Calculated properties

crystal, symmetry, case, method, remark, calculated band gap [eV], experiment
V4(P4O13)(PO4)(P2O7), P-1, -, r2SCAN+U, -, 0.29, -
YAu4Zn2Al, R-3m, -, r2SCAN, -, 0.00, -
orthorhombic BaMg2SbAs, #62, -, HSE06+D3, -, 1.26, -
monoclinic K2PuZrTe4, #10, -, r2SCAN+rVV10, -, 0.00, -
monoclinic YAl3Se6, #15, -, r2SCAN+rVV10, -, 2.67, -
hexagonal SmNiAs, #187, -, HSE06, 4f levels left out, 0.00, -
At, Cmce, "sheet, 4 layers", rVV10, -, 0.42, -
tetragonal PdPtAuZn, #99, -, r2SCAN, -, 0.00, -
C2Cl4N3P, Cmcm, -0.75% biaxial strain in the (010) plane, HSE06+D3, -, 4.95, -
rock-salt lead(II) selenide, #225, -, HSE06, -, 0.75, "band gap = 0.26 eV (295 K, optical absorption edge)"
rhombohedral Na3TmCl6, #148, -, HSE06, 4f levels left out, 7.00, -
orthorhombic RhPt5, #65, -, HSE06, -, 0.00, -
monoclinic Ag2CdSiSeS3, #8, -, HSE06, -, 1.86, -
rhombohedral K2PmInCl6, #146, -, HSE06, 4f levels left out, 4.44, -
monoclinic NaMgBO3, #15, -, HSE06, -, 5.66, -
In3Y4BN8, P3m1, at 5 GPa, r2SCAN, -, 0.46, -
AlP, P42/mnm, -, GW (G₀W₀@LDA), -, 2.50, "AlP (F-43m): band gap = 2.45 eV (300 K, indirect)"
HgSe, Pnma, -, r2SCAN+rVV10, -, 1.13, HgSe (F-43m): band gap = 0.0 eV (zero-gap material)
orthorhombic Ti2Ru3Si, #65, -, r2SCAN, -, 0.00, -
rhombohedral LiIrBi2O6, #146, "under biaxial strain of -3.6% in the (11-20) plane, other dimensions fixed", LAK, -, 0.00, -
orthorhombic lanthanum indate, #62, -, G0W0 with spin-orbit coupling, -, 4.69, -
trigonal Cd5ZnS5Se, #156, -, HSE06, -, 2.17, -
hexagonal niobium phosphide (NbP), #187, -, r2SCAN, -, 0.00, "NbP (non-centrosymmetric tetragonal, I41md): band gap = 0 eV (metallic, no gap)"
hexagonal MgIn2, #189, -, HSE06, -, 0.00, -
hexagonal Hf2FeP2, #194, -, HSE06, -, 0.00, -
monoclinic KInS2, #15, after r2SCAN+rVV10 structural relaxation, DD-r2SCANH with spin-orbit coupling, -, 4.16, -
NdBi3O4Br4, Amm2, -, HSE06, 4f levels left out, 3.24, -
rhombohedral tin(IV) selenide (SnSe2), #166, lattice parameters set to ZrSe2 values, HSE06+D3, doubtful: two programs disagree under rev-vdW-DF2, 1.12, "unstrained SnSe2 (CdI2 type (C6), P-3m1): band gap = 1.0 eV (indirect)"
BeCu2SiSe4, Pmm2, -, HSE06, -, 0.95, -
monoclinic Ba4EuPt3O12, #12, -, HSE06, -, 0.00, -
cubic indium monoselenide (InSe), #221, lattice parameters set to InTe values, HSE12s, -, 0.00, unstrained InSe (phase not stated): band gap = 1.3 eV (300 K)
Mg2AuCu3, R-3m, -, HSE06, -, 0.00, -